Computed values

[DFT-r2SCAN] Ag7Au2 (P-62m): formation enthalpy = -0.02 eV atom⁻¹
[DFT-HSE06] Rb2LiScF6 (Fm-3m): theoretical band gap = 9.39 eV
[DFT-HSE06] Na2CuAlAs2 (Ibam): theoretical band gap = 1.42 eV
[OFR2] InAl2NAs2 (P3m1), constrained to the InGa2NAs2 lattice: electronic DOS in a window of about ±0.4 eV centered on the Fermi energy = 0.104 states/eV per atom
[DFT-HSE06] SrIn2GeSi (P3m1): theoretical band gap in the presence of spin-orbit coupling = 0.00 eV
[SevenNet-l3i5 (machine-learned potential)] Zr2N2O (I4/mmm): elastic stiffness coefficient c44 = 16.09 GPa, Poisson's ratio (Voigt–Reuss–Hill average) = 0.396, longitudinal sound velocity vl (polycrystalline) = 6.704 km s⁻¹, speed of sound (shear waves, polycrystal) = 2.786 km s⁻¹, Debye characteristic temperature from elastic data = 356.0 K
[AM05] TiAu (P4/mmm): bulk resistivity × MFP, basal plane = 4.886 10⁻¹⁶ Ω m², c-axis resistivity–mean free path product = 7.691 10⁻¹⁶ Ω m²
[DD-RSH-CAM] rhombohedral perovskite LaGaO3, Mg_La: charge-state transition level (+/−) referenced to the VBM = 1.68 eV, charge-state transition level (+/−) under the CBM = 4.82 eV
[HSE06 + SOC] ε-Ag2V4O11, holes: Seebeck coefficient at room temperature and a carrier concentration of 1e+18 cm⁻³ = 681 μV/K, Seebeck coefficient at room temperature and a carrier concentration of 1e+19 cm⁻³ = 483 μV/K, Seebeck coefficient at room temperature and a carrier concentration of 1e+20 cm⁻³ = 284 μV/K, Seebeck coefficient at room temperature and a carrier concentration of 1e+21 cm⁻³ = 92 μV/K
[PBEsol + SOC] BaSn5 (P6/mmm): highest phonon energy ħω_max = 17 meV
[DFT-HSE06] BaSnS3 (Pnma): theoretical band gap = 1.68 eV
[r2SCAN+rVV10 with HSE06 band edges] P42/mnm SnO2(110)/Ibam Ba2ZnAs2(010) stack: hole barrier from the film into the substrate = -3.09 eV, electron barrier from the substrate into the film = -1.36 eV
[r2SCAN+rVV10] C2H3KN8O2 (P-1): average QTAIM atomic volume of K = 19.3 Å³, average QTAIM atomic volume of C = 4.7 Å³, average QTAIM atomic volume of O = 16.4 Å³, average QTAIM atomic volume of N = 12.4 Å³, average QTAIM atomic volume of H = 2.2 Å³
[DFT-r2SCAN] GeCSi6 (Cmm2): formation enthalpy = 0.28 eV atom⁻¹
[DFT-r2SCAN] Zr4Co2In3Sn2 (P2/m): N(EF) = 0.45 per eV per atom
[DFT-r2SCAN] LaSc(BO3)2 (R-3): hole Fröhlich coupling constant = 5.76, average LO phonon energy = 57 meV
[DFT-r2SCAN] Ta2Co2GaSb (I-42d): root-mean-square displacement of Ta along one axis at 0 K = 0.027 angstrom, root-mean-square displacement of Co along one axis at 0 K = 0.035 angstrom, root-mean-square displacement of Ga along one axis at 0 K = 0.037 angstrom, root-mean-square displacement of Sb along one axis at 0 K = 0.030 angstrom
[DFT-PBEsol] fcc Ir (Fm-3m): longitudinal wave velocity vl = 5.60 km s⁻¹, vT = 3.27 km s⁻¹, Debye temp. = 447 K; vs expt.: longitudinal speed of sound 5.32 km/s (polycrystal), transverse speed of sound 3.05 km/s (fcc), Debye temperature 420 K (calorimetric, limit T to 0 K)
[r2SCAN+U+rVV10 shifted to the HSE06 gap] CsNiRuCl6 (P312): long-wavelength refractive index = 1.83, optical dielectric constant = 3.34, real refractive index (589 nm) = 1.91, double refraction at long wavelengths = 0.075, Δn at 589 nm = 0.143, photon energy hν at the 1 per micron onset of direct absorption = 2.23 eV
[r2SCAN+rVV10] SnBiAs2 (R-3m) (remark: metallic, and in good metals electrons carry most of the heat): bulk/shear modulus ratio = 2.01, compressional wave velocity = 3.90 km s⁻¹, sound velocity vT (shear mode) = 2.13 km s⁻¹, mean sound speed = 2.38 km s⁻¹, Debye temp. = 242 K, minimum lattice thermal conductivity κ_min = 0.53 W/(m·K)
[DFT-r2SCAN] cuprite Cu2O, Cl_O (remark: the host may rearrange around Cl_O(-1)): metastable charge-state transition level (0/−) referenced to the VBM = 0.40 eV
[DFT-r2SCAN] Ba3In2(PO4)4 (P21/c), absolute temperature 600 K: lattice thermal conductivity (kL) = 0.97 W/(m·K), isotopically pure κph = 0.97 W/(m·K), lattice contribution to the thermal conductivity with 100 nm grains = 0.92 W/(m·K), lattice contribution to the thermal diffusivity = 0.38 mm²/s, constant-volume heat capacity = 2.57 MJ/(m³ K), heat-capacity-weighted anharmonic linewidth (% of frequency) = 6.2
[Stillinger-Weber (force field)] Cd2Zn5S4Se3 (R3m): cell volume per atom = 22.4 Å³ per atom
[r2SCAN+rVV10] SiF4 (I-43m): cell volume per atom = 14.4 Å³ per atom; vs expt.: volume 15.83 Å³/atom (diffraction)